First-principles data

## monoclinic Tl2NpGeSe4 in P2/m, monoclinic
r2SCAN+rVV10 results
maximum local spin magnetic moment μ_spin within a sphere: 3.09 μB

## CaMnRh in P4/nmm
DFT-r2SCAN results
maximum local spin magnetic moment μ_spin within a sphere: 3.90 μB

## triclinic RbMnAs2O7 in P-1, triclinic
r2SCAN+U results
maximum local spin magnetic moment μ_spin within a sphere: 3.36 μB

## tetragonal V2RhIr intermetallic in P4/mmm, tetragonal
DFT-r2SCAN results
maximum local spin magnetic moment μ_spin within a sphere: 0.54 μB

## tetragonal Ti2TaFe3 intermetallic in P4/mmm, tetragonal
DFT-r2SCAN results
maximum local spin magnetic moment μ_spin within a sphere: 1.33 μB

## orthorhombic Sc6Co2Zn intermetallic in Immm, orthorhombic
DFT-r2SCAN results
maximum local spin magnetic moment μ_spin within a sphere: 0.50 μB

## Y3ScAg2 in P4/mmm
DFT-r2SCAN results
maximum local spin magnetic moment μ_spin within a sphere: 0.75 μB

## tetragonal gadolinium nickel arsenide GdNi2As2 in I4/mmm, tetragonal
DFT-r2SCAN results
maximum local spin magnetic moment μ_spin within a sphere: 7.07 μB

## hexagonal potassium manganese aluminum hydride KMnAlH6 in P-6m2, hexagonal
DFT-r2SCAN results
maximum local spin magnetic moment μ_spin within a sphere: 0.59 μB

## orthorhombic KNiPO4 in Pna21, orthorhombic
r2SCAN+U results
maximum local spin magnetic moment μ_spin within a sphere: 1.69 μB
mean spin-splitting energy over the uppermost 1 eV of the occupied bands: 0.014 eV
mean spin-splitting energy over the first 1 eV of the unoccupied bands: 0.007 eV
energy of the lowest competing magnetic order relative to the lowest altermagnetic order: 0.8 meV per magnetic atom

## RbRuO4 in I41/a
DFT-r2SCAN results
maximum local spin magnetic moment μ_spin within a sphere: 0.37 μB

## Bi2MnPtO8 in Cmmm
DFT-r2SCAN results
maximum local spin magnetic moment μ_spin within a sphere: 2.94 μB

## orthorhombic manganese palladium sulfide Mn2Pd8S in Immm, orthorhombic
DFT-r2SCAN results
maximum local spin magnetic moment μ_spin within a sphere: 4.23 μB

## K3CrS3 in C2/m
r2SCAN+rVV10 results
maximum local spin magnetic moment μ_spin within a sphere: 2.58 μB

## hexagonal cerium gold germanide CeAuGe in P63mc, hexagonal
DFT-r2SCAN results
maximum local spin magnetic moment μ_spin within a sphere: 1.02 μB
energy of the lowest competing magnetic order relative to the lowest altermagnetic order: -3.7 meV per magnetic atom
experimental value: ordered moment 1.05 μB (for Ce, 1.5 K, neutron powder diffraction)

## orthorhombic potassium lithium cobalt oxide KLiCoO3 in Cmcm, orthorhombic
r2SCAN+U results
maximum local spin magnetic moment μ_spin within a sphere: 2.09 μB